When Y5Cu4Au in P4/mmm is calculated with r²SCAN, the unscreened Drude plasma frequency ħω_p is 4.92 eV, the minimum unscreened ħω_p over polarizations is 4.40 eV, the first (lowest) plasmon energy is 11.99 eV, the −ε1/ε2 at 633 nm is 0.64, the solar absorptance at zero transmittance is 38 % and the T_vis of a 10 nm film is 53 %. When a (10-1)-oriented surface of Mg3Hf2ZrN6 in C2/m, #12 (terminated by Mg3Hf2ZrN6 over Mg3Hf2ZrN6) is calculated with r²SCAN, the displacement of surface nitrogen atoms away from the middle of the slab is -0.02 Å, the displacement of surface magnesium atoms away from the middle of the slab is -0.05 Å, the displacement of surface hafnium atoms away from the middle of the slab is -0.08 Å and the displacement of surface zirconium atoms away from the middle of the slab is -0.04 Å. We ran GGA-PBEsol on ordered Cd0.5Zn0.5O in P-4m2, #115 and found that its elastic constant C44 is 35.90 GPa, its νH is 0.406, its aggregate compressional wave velocity VP is 4.993 km/s, its aggregate shear-wave velocity VS is 1.987 km/s and its Debye temperature from elastic constants is 278.8 K. When a neutral missing lanthanum atom (VLa) in La3Pd4Ge4 in Immm, #71 (La-rich chemical potentials, position 4j, (x, y, z) = (0.5, 0, 0.35)) is calculated with r²SCAN, the defect formation energy without geometry optimisation is 4.33 eV and the change in total magnetic moment is 0.0 Bohr magnetons. When Cu7Ag in R-3m, #166 is calculated with r²SCAN, the mean atomic volume is 12.3 Å3/atom. We ran DD-RSH-CAM with spin-orbit coupling on Ba5Bi2O2 in Ima2, #46 and found that its calculated bandgap energy is 1.17 eV. Experiment gives BeTe (F-43m) a bulk modulus of 66.8 GPa (zinc blende (B3), powder, 300 K). When zincblende BeTe is calculated with r²SCAN, the pressure coefficient of the highest-frequency mode is 10.9 cm-1/GPa, the −d ln ω_max/d ln V is 1.42, the minimum mode Grüneisen parameter for frequencies at or above 50 cm-1 is 1.42 and the bulk modulus (K) is 59 GPa. When K2MoO3(SO4) in Cc is calculated with r²SCAN, the self-trapping energy of the electron polaron is 1.07 eV, the depth of the electron polaron state below the conduction band minimum is 2.33 eV and the depth of the self-trapped electron level on Mo is 2.33 eV.